Simulation summary

According to PET-OMat-S (machine-learned potential), tetragonal SiTi3Zn2 (P4/mmm, no. 123) (remark: without LO-TO splitting) has a highest-frequency Γ mode without LO–TO splitting of 345 cm^-1.
According to r2SCAN meta-GGA, PbBiO2I (I4mm) has an E_f of -1.28 eV per atom.
According to r2SCAN meta-GGA, Ag2HgGeTe4 (I-42m) (on the lattice of Ag2HgSnTe4) has a lowest zone-center optical phonon frequency (negative if imaginary) of 25.63 cm^-1.
In experiments on KFeSe2 (C2/c), the ordered moment is 3 μB (powder, for Fe, neutron diffraction). At the r2SCAN+rVV10 level, KFeSe2 (C2/c) shows a maximum integrated spin magnetization within an atomic sphere of 3.31 Bohr magnetons.
According to r2SCAN+U+rVV10, monoclinic Br6Cu2NaRb2 (C2/m, no. 12) has a mean atomic volume of 31.3 A^3/atom.
At the DFT (PBEsol) level, orthorhombic GaYZn2 (Amm2, no. 38) shows a lowest zone-center optical phonon frequency (negative if imaginary) of 80.67 cm^-1, a λep of 0.327 and an electronic mean free path ℓ at room temperature of 7.873 nm.
According to r2SCAN shifted to the HSE06 gap, Al2TeO6 (Pnnm) has a static index of refraction (electronic only) of 1.81, an ε∞ of 3.27, a refractive index n (λ = 589 nm) of 1.83, a birefringence Δn at long wavelengths of 0.111, a birefringence at 589 nm of 0.115 and a reciprocal dispersive power of 57.
At the r2SCAN meta-GGA level, the (0001) surface of Cs6Ti7Te14 (R-3) shows a vacuum work function of 1.45 eV.
At the DFT-LDA level, a (010) slab of orthorhombic CuLaNiY (Amm2, no. 38) (5.6 Å film) shows a vacuum work function of 3.56 eV.
As measured, KO2Y (R-3m) has a = 3.47, c = 18.6 Å (α-NaFeO2 type). According to DFT (PBEsol), rhombohedral KO2Y (R-3m, no. 166) has a calculated density of 4.219 g/cc, a mean nearest-neighbour distance of 2.411 angstrom, a lattice parameter along the a axis of 3.437 angstrom, a unit-cell edge length c of 18.46 angstrom and a mean bond length between the Y site and its 6 nearest neighbours of 2.292 angstrom.
At the r2SCAN meta-GGA level, orthorhombic CdF6GaTl (Imma, no. 74) shows a n(Ga 4s) per atom summed over filled states of 0.4, an occupied Ga 4s band center relative to the valence band maximum of -6.06 eV, a n(Ga 4p) per atom summed over filled states of 0.6, an occupied Ga 4p band center relative to the valence band maximum of -3.90 eV, a n(F 2p) per atom summed over filled states of 5.6 and an occupied F 2p band center relative to the valence band maximum of -2.37 eV.
At the r2SCAN meta-GGA level, cubic H2Yb shows a wavelength of the reflectance dip of 520 nm and a reflectance R(λ_dip) of 5 %.
According to r2SCAN+rVV10, C18H17F3N2 (P-1) has a hole effective mass at 7° from the a axis of 9.6 mₑ, a hole mass mh at 7 degrees from [1−1−1] of 44 mₑ and a hole mass mh at 13 degrees from [01−1] of 49 mₑ.
According to r2SCAN meta-GGA, tetragonal AlF7Rb3 (P4/mbm, no. 127) has a closest Al–F contact distance of 1.79 angstrom and a closest Rb–F contact distance of 2.80 angstrom.
According to r2SCAN meta-GGA, half-Heusler AsIrTi has a mean atomic volume of 17.2 A^3/atom.
According to r2SCAN meta-GGA, tetragonal CaSr4Zn (P4/mmm, no. 123) has a cohesion energy of 1.83 eV per atom and a calculated density of 2.84 g/cc.
At the r2SCAN+rVV10 level, tetragonal AgLa2PdSb4 (P-4m2, no. 115) shows a reflectivity (450 nm) of 48 %, a reflectivity (550 nm) of 44 %, a reflectivity (633 nm) of 41 % and a reflectivity (650 nm) of 40 %.
At the SevenNet-l3i5 (machine-learned potential) level, orthorhombic Mo7Ti (Cmmm, no. 65) (-1% biaxial strain in the (100) plane) shows a strain-induced change in total energy of 2.810 meV per atom and a mean biaxial stress (tension positive) of -2.802 GPa.
At the DFT (PBEsol) level, rhombohedral CoIr3Nb2 (R-3m, no. 166) shows a lowest zone-center optical phonon frequency (negative if imaginary) of -97.20 cm^-1.
According to r2SCAN meta-GGA, orthorhombic Au4BaSn (Cmcm, no. 63) has an ε2^inter(0.5 eV) of 50, an ε2^inter(0.75 eV) of 31, an ε2^inter(1 eV) of 36, an ε2^inter(1.25 eV) of 33, an ε2^inter(1.5 eV) of 24 and an ε2^inter(2 eV) of 16.
At the r2SCAN shifted to the HSE06 gap level, tetragonal AsLi7N4 (P4_2/nmc, no. 137) shows a refractive index at 589 nm (E ⊥ c) of 2.09 and a refractive index nc at 589 nm of 2.06.
At the r2SCAN meta-GGA level, tetragonal FeMnRu2 (P4/mmm, no. 123) shows a density of states at the Fermi level of 0.71 per eV per atom.
When AlRh (Pm-3m) is measured, the formation enthalpy is -212.7 kJ/mol (powder, direct synthesis calorimetry). According to optB88-vdW, B2 AlRh has an E_f of -1.07 eV per atom.
According to r2SCAN meta-GGA, hexagonal Cu4Ge2Ni3 (P-62m, no. 189) has a Ge quadrupolar coupling magnitude of 38.1 MHz and a highest nuclear quadrupole resonance frequency of germanium of 6.34 MHz.